HSE06 predicts that Y3Si6N11 (P4bm, #100) has an electronic part of the relative permittivity (ε_el) of 4.62, a refractive index of 2.15, a birefringence Δn of 0.042, a sub-gap reflectivity R of 0.133 and an electronic polarizability of 31.0 Å³ per formula unit.
HSE06 gives CuSF (P-1, #2) an electronic part of the relative permittivity (ε_el) of 8.59, a refractive index of 2.93, a birefringence Δn of 0.925, a sub-gap reflectivity R of 0.241 and an electronic polarizability of 7.25 Å³ per formula unit.
r2SCAN+U and HSE06 gives BaNiF4 (barium nickel fluoride) (Cmc21, #36) an electronic part of the relative permittivity (ε_el) of 2.39, an ionic part of the relative permittivity of 7.55, a refractive index of 1.55, a birefringence Δn of 0.040, a sub-gap reflectivity R of 0.046 and an electronic polarizability of 6.61 Å³ per formula unit.
r²SCAN gives La2MgPdO6 (P21/c) an electronic part of the relative permittivity (ε_el) of 5.51, an ionic part of the relative permittivity of 14.5, a refractive index of 2.35, a birefringence Δn of 0.031, a sub-gap reflectivity R of 0.162 and an electronic polarizability of 17.7 Å³ per formula unit.
HSE06 gives InOCl (indium oxychloride) (Pmmn, #59) an electronic part of the relative permittivity (ε_el) of 3.34, a refractive index of 1.83, a birefringence Δn of 0.126, a sub-gap reflectivity R of 0.086 and an electronic polarizability of 6.07 Å³ per formula unit.
r2SCAN and r2SCAN+rVV10 predicts that Sn3GeS4 (Pm) has an electronic part of the relative permittivity (ε_el) of 12.2, an ionic part of the relative permittivity of 14.2, a refractive index of 3.49, a birefringence Δn of 0.259, a sub-gap reflectivity R of 0.308 and an electronic polarizability of 35.6 Å³ per formula unit.
HSE06 gives YMnAlO5 (Pbam) an electronic part of the relative permittivity (ε_el) of 4.44, a refractive index of 2.11, a birefringence Δn of 0.212, a sub-gap reflectivity R of 0.127 and an electronic polarizability of 10.7 Å³ per formula unit.
r²SCAN gives LiH (Fm-3m) an electronic part of the relative permittivity (ε_el) of 3.89, an ionic part of the relative permittivity of 9.52, a refractive index of 1.97, a birefringence Δn of 0.000, a sub-gap reflectivity R of 0.107 and an electronic polarizability of 1.88 Å³ per formula unit. When it is measured, the electronic permittivity is 3.6 (NaCl type, infrared reflectivity oscillator fit) and the refractive index is 1.9 (prism indices at 436-589 nm extrapolated to infinite wavelength).
r²SCAN predicts that LiSiBO4 (I-4, #82) has an electronic part of the relative permittivity (ε_el) of 2.61, an ionic part of the relative permittivity of 3.31, a refractive index of 1.62, a birefringence Δn of 0.010, a sub-gap reflectivity R of 0.055 and an electronic polarizability of 5.49 Å³ per formula unit.
r2SCANh predicts that CdAl4P4Se (Cm, #8) has an electronic part of the relative permittivity (ε_el) of 6.96, a frequency of the softest optical mode at the Brillouin-zone center of 60 cm-1 and a highest Γ-point phonon frequency including LO–TO splitting of 498 cm-1.
r²SCAN predicts that Ca2SnO2Se2 (C2/m, #12) has an electronic part of the relative permittivity (ε_el) of 5.50, an ionic part of the relative permittivity of 11.2, a refractive index of 2.34, a birefringence Δn of 0.355, a sub-gap reflectivity R of 0.162 and an electronic polarizability of 19.7 Å³ per formula unit.
HSE06 gives InGeAsS (P3m1) an electronic part of the relative permittivity (ε_el) of 8.71, a refractive index of 2.95, a birefringence Δn of 0.381, a sub-gap reflectivity R of 0.244 and an electronic polarizability of 17.3 Å³ per formula unit.
HSE06 predicts that TlBiP2S6 (P21, #4) has an electronic part of the relative permittivity (ε_el) of 6.26, a refractive index of 2.50, a birefringence Δn of 0.072, a sub-gap reflectivity R of 0.184 and an electronic polarizability of 38.0 Å³ per formula unit.
HSE06, on the structure from r2SCAN predicts that Ba3NbO6 (P1, #1) has an electronic part of the relative permittivity (ε_el) of 4.17.
HSE06 predicts that K3Ta(O2)4 (potassium tetraperoxotantalate) (I-42m, #121) has an electronic part of the relative permittivity (ε_el) of 2.51, a refractive index of 1.59, a birefringence Δn of 0.024, a sub-gap reflectivity R of 0.051 and an electronic polarizability of 14.4 Å³ per formula unit.
PBEsol+U gives R-phase BFO an electronic part of the relative permittivity (ε_el) of 8.37, a frequency of the softest optical mode at the Brillouin-zone center of 86 cm-1, a highest Γ-point phonon frequency including LO–TO splitting of 620 cm-1 and an average frequency of the IR-active modes of 151 cm-1.
HSE06 predicts that Al2Se3 (aluminium selenide) (Cc, #9) has an electronic part of the relative permittivity (ε_el) of 5.28, a refractive index of 2.30, a birefringence Δn of 0.058, a sub-gap reflectivity R of 0.155 and an electronic polarizability of 17.8 Å³ per formula unit.
HSE06, on the structure from r2SCAN+U predicts that Mn3Al2Si3O12 (Ia-3d, #230) has an electronic part of the relative permittivity (ε_el) of 3.23.
r2SCAN and r2SCAN+rVV10 gives RbInS2 (I4/mcm) an electronic part of the relative permittivity (ε_el) of 4.46, an ionic part of the relative permittivity of 3.12, a refractive index of 2.11, a birefringence Δn of 0.280, a sub-gap reflectivity R of 0.128 and an electronic polarizability of 13.7 Å³ per formula unit.
HSE06 gives SrMn2Sb2 (P-3m1, #164) an electronic part of the relative permittivity (ε_el) of 9.36, a refractive index of 3.06, a birefringence Δn of 0.003, a sub-gap reflectivity R of 0.257 and an electronic polarizability of 24.4 Å³ per formula unit.
r²SCAN gives SrTa2N4 (Cmcm, #63) (remark: has imaginary modes) an electronic part of the relative permittivity (ε_el) of 10.3, a refractive index of 3.21, a birefringence Δn of 0.620, a sub-gap reflectivity R of 0.275, an electronic polarizability of 15.8 Å³ per formula unit and an ω_LO,max of 879 cm-1.
r2SCAN+U and HSE06 gives ScIn2CrO6 (R3, #146) an electronic part of the relative permittivity (ε_el) of 4.34, an ionic part of the relative permittivity of 9.54, a refractive index of 2.08, a birefringence Δn of 0.052, a sub-gap reflectivity R of 0.124 and an electronic polarizability of 14.6 Å³ per formula unit.
HSE06 predicts that Hg2Zn2OF6 (Fd-3m, #227) has an electronic part of the relative permittivity (ε_el) of 3.12, a refractive index of 1.77, a birefringence Δn of 0.000, a sub-gap reflectivity R of 0.077 and an electronic polarizability of 14.0 Å³ per formula unit.
r²SCAN gives Pb2O(SO4) (C2/m) an electronic part of the relative permittivity (ε_el) of 3.81, an ionic part of the relative permittivity of 20.9, a refractive index of 1.95, a birefringence Δn of 0.104, a sub-gap reflectivity R of 0.104 and an electronic polarizability of 14.5 Å³ per formula unit. Measurements on it find a refractive index of 2.036 (visible-light mineral optics).
r2SCAN+U and HSE06 predicts that Sr6ScCr(BO3)6 (R-3) has an electronic part of the relative permittivity (ε_el) of 3.08, an ionic part of the relative permittivity of 6.93, a refractive index of 1.76, a birefringence Δn of 0.037, a sub-gap reflectivity R of 0.075 and an electronic polarizability of 37.3 Å³ per formula unit.
HSE06 predicts that alpha-lithium orthoborate has an electronic part of the relative permittivity (ε_el) of 2.49, a refractive index of 1.58, a birefringence Δn of 0.070, a sub-gap reflectivity R of 0.050 and an electronic polarizability of 4.76 Å³ per formula unit.
HSE06 gives HfTiO4 (hafnium titanate) (P-1, #2) an electronic part of the relative permittivity (ε_el) of 4.89, a refractive index of 2.21, a birefringence Δn of 0.117, a sub-gap reflectivity R of 0.142 and an electronic polarizability of 8.77 Å³ per formula unit. Measurements on HfTiO4 (orthorhombic, Pbcn) find a refractive index of 2.08 (film, at 550 nm, as deposited, XPS Hf:Ti 0.48:0.52).
r²SCAN predicts that Ag2B2Se3S (C2, #5) has an electronic part of the relative permittivity (ε_el) of 7.92, an ionic part of the relative permittivity of 2.37, a refractive index of 2.81, a birefringence Δn of 0.184, a sub-gap reflectivity R of 0.226 and an electronic polarizability of 24.3 Å³ per formula unit.
HSE06 gives YCuS2 (Pnma, #62) an electronic part of the relative permittivity (ε_el) of 6.29, a refractive index of 2.51, a birefringence Δn of 0.128, a sub-gap reflectivity R of 0.185 and an electronic polarizability of 12.6 Å³ per formula unit.
HSE06 predicts that Ca6TiO8 (Fm-3m) has an electronic part of the relative permittivity (ε_el) of 3.35, a refractive index of 1.83, a birefringence Δn of 0.000, a sub-gap reflectivity R of 0.086 and an electronic polarizability of 21.9 Å³ per formula unit.
HSE06 gives YCuSnSe2S (Cmcm, #63) an electronic part of the relative permittivity (ε_el) of 10.0, a refractive index of 3.16, a birefringence Δn of 0.141, a sub-gap reflectivity R of 0.270 and an electronic polarizability of 24.3 Å³ per formula unit.
HSE06 gives SnNSe (P21/c, #14) an electronic part of the relative permittivity (ε_el) of 10.1, a refractive index of 3.18, a birefringence Δn of 1.893, a sub-gap reflectivity R of 0.272 and an electronic polarizability of 15.0 Å³ per formula unit.